Simulation summary

germanium disulphide (space group #137) was studied in DFT-PBE, where its magnetization M equals 0.00 Bohr magnetons per atom. Measurements on SrGa4 (I4/mmm) find a volume of 21.22 Å³/atom (120 K, diffraction). SrGa4 (space group I4/mmm) was studied in WC, where its average volume per atom equals 20.8 Å^3/atom. TiBeGe (space group #194) was studied in DFT-r2SCAN, where its average volume per atom equals 13.3 Å^3/atom. Within the Wannier-Mott model (on r²SCAN's masses and permittivity), NaLi₂Cu₃Te₃ (space group #44) is found to have an effective Bohr radius of the Mott-Wannier exciton of 62.8 Å and an E_b (Wannier-Mott) of 0.012 eV. Within DFT-PBEsol, HfSi7C8 (space group P3m1) is found to have a calculated E_g (direct) of 1.228 eV. Ra₂TiSnO₆ (space group #225) was studied in an independent-particle absorption spectrum (r²SCAN, shifted to G0W0's gap), where its birefringence at a wavelength of 230 nm equals 0.000, its refractive index at 230 nm equals 2.81 and its calculated optical absorption edge minus bandgap equals 0.27 eV. Within PBEsol, harmonic, TbCo₂B₂ (space group #139) is found to have a maximum lattice vibrational frequency at the PBEsol level of 629 cm-1, a PBEsol frequency of the most unstable phonon mode (negative, or 0 if no mode is unstable) of 0 cm-1 and a lowest zone-centre optic phonon wavenumber calculated with PBEsol (negative when imaginary) of 144 cm-1. Within DD-r²SCANH with spin-orbit coupling, defect chalcopyrite CdAl₂Te₄ (space group #82) is found to have a calculated band gap of 2.65 eV. Experimentally, Ta2O5 (rhombic) has a density of 8.2 g/cm³. Within DFT-PBEsol, ditantalum pentoxide (space group #65) is found to have a unit cell dimension a of 3.845 Å, a cell parameter along the b axis of 13.01 Å, a lattice constant c of 3.863 Å, a mass density of 7.595 g/cm3, an average nearest-neighbor distance of 1.936 Å and an average distance d_avg from Ta to the 6 nearest atoms of 1.989 Å. K4TiSiP4 (space group I222) was studied in DFT-r2SCAN, where its mass density equals 2.14 g/cm3 and its cohesive energy of the solid equals 3.36 eV atom⁻¹. Experiment gives AlO(OH) (Pmn21) a density of 3.533 g/cm³ (δ). Within DFT-r2SCAN, aluminium oxide hydroxide (space group #31) is found to have a mass density of 3.54 g/cm3, an energy relative to the most stable decomposition products of 26 meV/atom and a cohesive energy of the solid of 5.37 eV atom⁻¹. Hf₃NbO₈ (space group #10) was studied in DFT-PBEsol (remark: doubtful), where its near-Fermi-level density of states (DOS, window half-width ≈ 0.4 eV) equals 0.262 states/eV per atom. InAlSiSe₄ (space group #23) was studied in DFT-HSE06, where its formation energy per atom equals -0.70 eV atom⁻¹. KCr₂SbO₆ (space group #193) was studied in DFT-r2SCAN, where its mass density equals 3.85 g/cm3 and its cohesive energy of the solid equals 4.81 eV atom⁻¹. In experiments on AuIn2 (Fm-3m), the formation enthalpy is -18 kcal/mol (298.15 K). Within DFT-r2SCAN, AuIn2 (space group Fm-3m) is found to have a formation energy per atom of -0.31 eV atom⁻¹. ZnNi₃O₄ (space group #166) was studied in vdW-DF, where its electron band mass equals 1.30 m0.